r²SCAN run on LaYMn₄Ge₄ in P4/mmm, no. 123 finished: slope of ln(magnetic moment) vs. ln(volume) = 0.61, bulk modulus (K) = 81.3 GPa
r²SCAN run on TiFeRhPt in I4̄m2, no. 119 finished: slope of ln(magnetic moment) vs. ln(volume) = 0.81, bulk modulus (K) = 212 GPa
r²SCAN run on Sc₄ZrAl in Cmmm, no. 65 finished: slope of ln(magnetic moment) vs. ln(volume) = 3.74, bulk modulus (K) = 66.8 GPa
r²SCAN run on Sc₂Se in Pnma, no. 62 finished: slope of ln(magnetic moment) vs. ln(volume) = 1.31, bulk modulus (K) = 78.0 GPa
r2SCAN+U run on BiMoO₄ in Cmcm, no. 63 finished: slope of ln(magnetic moment) vs. ln(volume) = 0.82, bulk modulus (K) = 122 GPa
r²SCAN run on AgBiCuO₄ in Imma, no. 74 finished: slope of ln(magnetic moment) vs. ln(volume) = 0.05, bulk modulus (K) = 102 GPa
r²SCAN run on bcc neodymium (remark: 4f moments left out) finished: slope of ln(magnetic moment) vs. ln(volume) = -0.08, bulk modulus (K) = 32.9 GPa [experimental value: Nd (P63/mmc): bulk modulus = 32.9 GPa]
r²SCAN run on V₂Co₃Rh₃ in Pmmm, no. 47 finished: slope of ln(magnetic moment) vs. ln(volume) = 1.97, bulk modulus (K) = 215 GPa
r²SCAN run on Y₅Mg₄Au in P4/mmm, no. 123 finished: slope of ln(magnetic moment) vs. ln(volume) = 1.32, bulk modulus (K) = 49.8 GPa
r²SCAN run on La₄NiIr in C2/m, no. 12 finished: slope of ln(magnetic moment) vs. ln(volume) = -1.28, bulk modulus (K) = 18.0 GPa
r²SCAN run on Mn4ZnSiC2 in P-6m2 finished: slope of ln(magnetic moment) vs. ln(volume) = 0.74, bulk modulus (K) = 167 GPa
r²SCAN run on Eu₃Ga₄Ge₆ in C2/m, no. 12 finished: slope of ln(magnetic moment) vs. ln(volume) = 0.01, bulk modulus (K) = 59.9 GPa
r²SCAN run on Y4Cu3Al in Pmm2 finished: slope of ln(magnetic moment) vs. ln(volume) = -0.46, bulk modulus (K) = 66.9 GPa
r²SCAN run on TiVSn in I4/mmm finished: slope of ln(magnetic moment) vs. ln(volume) = 3.01, bulk modulus (K) = 104 GPa
r²SCAN run on Ni₃Pt₂Cu in C2/m, no. 12 finished: slope of ln(magnetic moment) vs. ln(volume) = 0.79
r²SCAN run on V2RhIr3 in Cmmm finished: slope of ln(magnetic moment) vs. ln(volume) = 4.52, bulk modulus (K) = 307 GPa
r²SCAN run on Ti₄In in Immm, no. 71 finished: slope of ln(magnetic moment) vs. ln(volume) = 3.03, bulk modulus (K) = 106 GPa
r²SCAN run on ScGa in Cmmm, no. 65 finished: slope of ln(magnetic moment) vs. ln(volume) = 0.56, bulk modulus (K) = 83.7 GPa
r²SCAN run on Gd₃Cu₄Ge₄ in Immm, no. 71 finished: slope of ln(magnetic moment) vs. ln(volume) = 0.03, bulk modulus (K) = 103 GPa
r²SCAN run on Sc2MnPt9 in P4/mmm finished: slope of ln(magnetic moment) vs. ln(volume) = 0.55, bulk modulus (K) = 220 GPa
r²SCAN run on TiTaFe₂Ir₂Al₂ in P4̄m2, no. 115 finished: slope of ln(magnetic moment) vs. ln(volume) = 3.55, bulk modulus (K) = 211 GPa
r²SCAN run on K3Cu2MgF9 in P4/mmm finished: slope of ln(magnetic moment) vs. ln(volume) = 0.03, bulk modulus (K) = 84.4 GPa
r²SCAN run on ZrFe₄B in P6/mmm, no. 191 finished: slope of ln(magnetic moment) vs. ln(volume) = 1.08, bulk modulus (K) = 173 GPa
r²SCAN run on Sc₅O₂ in C2/c, no. 15 finished: slope of ln(magnetic moment) vs. ln(volume) = 0.38, bulk modulus (K) = 102 GPa
r²SCAN run on Y₅GaSi₂ in I4/mcm, no. 140 finished: slope of ln(magnetic moment) vs. ln(volume) = 1.16, bulk modulus (K) = 63.2 GPa
r2SCAN+rVV10 run on Mn2PtTe6 in P-31m finished: slope of ln(magnetic moment) vs. ln(volume) = 0.55, bulk modulus (K) = 33.8 GPa
r²SCAN run on Co2Ni5 in C2/c finished: slope of ln(magnetic moment) vs. ln(volume) = 0.52, bulk modulus (K) = 222 GPa
r²SCAN run on Zr₄Mn₂In₅ in P2/m, no. 10 finished: slope of ln(magnetic moment) vs. ln(volume) = 1.17, bulk modulus (K) = 86.9 GPa
r²SCAN run on Sr₂Ru₂O₇ in Fd3̄m, no. 227 finished: slope of ln(magnetic moment) vs. ln(volume) = 0.32, bulk modulus (K) = 163 GPa